{"formula": "film of PtCoO2 (0001) on Sc2S3 (001)", "xc": "r2SCAN+rVV10", "minimum atom–atom distance between film and substrate [Å]": 2.24, "interface dipole potential step ΔV [eV]": 0.766}
{"formula": "Na6CdCl8", "sg": "Fm-3m", "case": "point defect Cd_{i}", "xc": "r2SCAN with HSE06 band edges", "remark": "further charges may be stable", "number of unpaired electrons in the +2 charge state": 0.00, "number of unpaired electrons in the +1 charge state": 1, "number of unpaired electrons in the 0 charge state": 0.00}
{"formula": "Ba2Sr6PdAu", "sg": "Fm-3m", "xc": "DFT (r2SCAN)", "interband ε_2 averaged over 800–2500 nm": 27}
{"formula": "Sr2MgIr4Sb3", "sg": "P-4m2", "xc": "DFT (r2SCAN)", "worst-axis ρ_0λ [×10⁻¹⁶ Ω m²]": 27.9}
{"formula": "Ti2RhSn", "sg": "P4/mmm", "xc": "DFT (r2SCAN)", "average QTAIM charge of Ti [e]": 1.12, "average QTAIM charge of Rh [e]": -1.54, "average QTAIM charge of Sn [e]": -0.69}
{"formula": "NiAu2GaO4", "sg": "P-3m1", "xc": "DFT (r2SCAN)", "site-averaged Ni spin moment (incl. induced contributions) [μ_B]": 1.11}
{"formula": "VSe2", "sg": "R3m", "xc": "hybrid DFT (HSE06)", "calculated lowest direct bandgap [eV]": 0.89}
{"formula": "Sn0.738Zr0.262O2", "sg": "P42/mnm", "case": "random alloy", "xc": "DFT (r2SCAN)", "formation energy per atom [eV/atom]": -2.33}
{"formula": "D03-ordered triiron aluminide", "xc": "vdW-DF-cx", "single-crystal elastic constant C33 [GPa]": 236, "single-crystal elastic constant C44 [GPa]": 154, "single-crystal elastic constant C66 [GPa]": 154, "experiment": "C44 124.8 GPa (DO3)"}
{"formula": "Ba2CN2Br2", "sg": "C2/m", "case": "-1% biaxial strain in the (001) plane", "xc": "r2SCAN+D4", "atomic volume [Å^3/atom]": 26.4}
{"formula": "MgTi2O4", "sg": "R3m", "xc": "DFT (r2SCAN)", "minimum plasma energy over polarizations [eV]": 0.19, "second-largest principal plasma energy ħω_p as a fraction of the largest": 1, "solar absorption efficiency of a flat surface [%]": 65, "visible light transmittance of a film 10 nm thick [%]": 97, "LSPR quality factor −ε′/ε″ (λ = 633 nm)": 0.83, "reflectivity at 633 nm [%]": 25}
{"formula": "AuScS2", "sg": "R3m", "xc": "DFT (r2SCAN)", "remark": "has imaginary modes", "ε_∞": 9.89, "optical refractive index": 3.14, "birefringence": 0.368, "reflectivity below the band gap": 0.268, "electronic polarizability α_e [Å³ per formula unit]": 14.7, "highest LO frequency of the IR-active modes [cm^-1]": 412}
{"formula": "SrIr2Ga5", "sg": "Immm", "xc": "DFT (r2SCAN)", "avg. Bader vol. (Sr) [Å³]": 19.0, "avg. Bader vol. (Ir) [Å³]": 24.5, "avg. Bader vol. (Ga) [Å³]": 16.5}
{"formula": "HfGeS", "sg": "P4/nmm", "xc": "DFT (r2SCAN)", "Fermi-level DOS projected onto Hf 5d orbitals (per eV per Hf atom)": 0.25, "Fermi-level DOS projected onto Ge 4s orbitals (per eV per Ge atom)": 0.027, "Fermi-level DOS projected onto Ge 4p orbitals (per eV per Ge atom)": 0.053, "Fermi-level DOS projected onto S 3p orbitals (per eV per S atom)": 0.029}
{"formula": "PtGeSe", "sg": "Pca2_1", "case": "point defect P_{Se}", "xc": "r2SCAN with HSE06 band edges", "(-/0) defect level above the top of the valence band [eV]": 0.01, "(-/0) defect level below the bottom of the conduction band [eV]": 0.85}
{"formula": "Hf3Pt3Zn2", "sg": "P6_3/mcm", "xc": "DFT (r2SCAN)", "avg. Bader vol. (Hf) [Å³]": 14.7, "avg. Bader vol. (Pt) [Å³]": 23.8, "avg. Bader vol. (Zn) [Å³]": 12.2}
{"formula": "CuCdPtO4", "sg": "Imma", "xc": "r2SCAN shifted to the HSE06 gap", "refractive index extrapolated to infinite wavelength": 2.35, "ε_∞": 5.53, "n at 589 nm": 2.49, "long-wavelength birefringence": 0.135, "589 nm birefringence": 0.161, "Abbe number V_d": 10}
{"formula": "TiO2(B)", "sg": "C2/m", "xc": "DFT (r2SCAN)", "G [GPa]": 67, "E [GPa]": 182, "experiment": "TiO2 (tetragonal): shear modulus 113 GPa (polycrystal, 293 K), Young's modulus 280 GPa"}
{"formula": "Y6FeSn2(10-10)", "sg": "P-62m", "case": "13.9 Å film", "xc": "DFT (r2SCAN)", "remark": "doubtful", "vacuum work function [eV]": 3.20}
{"formula": "TiSn2O4", "sg": "P42/mbc", "case": "Sn vacancy", "xc": "r2SCAN with HSE06 band edges", "remark": "further charges may be stable", "number of unpaired electrons in the -1 charge state": 1, "number of unpaired electrons in the -2 charge state": 0.00}
{"formula": "LiTlSnS2", "sg": "C2/m", "xc": "r2SCAN+rVV10", "number of 3p electrons per sulfur atom in filled states": 4.8, "mean energy of the filled sulfur 3p states measured from the valence band edge [eV]": -2.77}
{"formula": "SrMg2O3", "sg": "Pmmn", "xc": "r2SCAN+rVV10", "atomic volume [Å^3/atom]": 12.5}
{"formula": "wurtsalt ZnZrN2", "sg": "P3m1", "xc": "DFT (r2SCAN)", "atomic volume [Å^3/atom]": 12.3}
{"formula": "Mg2AgAu", "sg": "P4/mmm", "xc": "DFT (r2SCAN)", "avg. Bader vol. (Mg) [Å³]": 6.0, "avg. Bader vol. (Ag) [Å³]": 28.5, "avg. Bader vol. (Au) [Å³]": 30.6}
{"formula": "Sr2NiWO6", "sg": "I4/m", "case": "-1% uniaxial strain along [001]", "xc": "vdW-DF-cx", "highest spin moment of any atom [μ_B]": 1.563, "experiment": "unstrained Sr2NiWO6 (tetragonal B-site ordered double perovskite, I4/m): ordered moment 1.9 μB (for Ni, 1.5 K, neutron powder diffraction)"}
{"formula": "K3ScSb2S6", "sg": "C2/m", "xc": "r2SCAN+rVV10 shifted to the HSE06 gap", "calculated absorption onset energy minus bandgap [eV]": 0.48, "photon energy hν at the 10 per micron onset of direct absorption [eV]": 2.61, "direct contribution to the absorption coefficient at 589 nm [per μm]": 0.00, "ideal solar cell efficiency η (thickness L = 0.5 μm, direct absorption) [%]": 8.9}
{"formula": "CaMnSiO4(OH)", "sg": "P212121", "xc": "r2SCAN+U", "number of 3d electrons per manganese atom in filled states": 4.9, "mean energy of the filled manganese 3d states measured from the valence band edge [eV]": -3.87, "number of 1s electrons per hydrogen atom in filled states": 0.3, "mean energy of the filled hydrogen 1s states measured from the valence band edge [eV]": -8.70, "number of 3p electrons per silicon atom in filled states": 0.9, "mean energy of the filled silicon 3p states measured from the valence band edge [eV]": -5.63}
{"formula": "ZnIn2Ga8", "sg": "P4/mmm", "xc": "DFT (r2SCAN)", "G [GPa]": 9.1, "E [GPa]": 25.8, "Poisson's ratio ν": 0.41, "ρ_calc [g/cm^3]": 6.46, "B [GPa]": 46.8, "universal elastic anisotropy (A_U)": 0.77}
{"formula": "NbTiSi", "sg": "I4/mmm", "xc": "DFT (r2SCAN)", "lowest optical-branch frequency at the BZ center (negative for an imaginary mode) [cm^-1]": 133.7}
{"formula": "V3Sn–InGaP2 (001) interface", "xc": "DFT (r2SCAN)", "interfacial energy [J/m^2]": -0.20}
{"formula": "Rh13Al2", "sg": "P-1", "xc": "DFT (r2SCAN)", "worst-axis ρ_0λ [×10⁻¹⁶ Ω m²]": 15.9}
{"formula": "spurrite (Ca5Si2O8(CO3))", "case": "(10-1) surface, top layer 2 Ca, then CaO2, from the bulk band edges", "xc": "hybrid DFT (HSE06)", "surface EA [eV]": -0.65}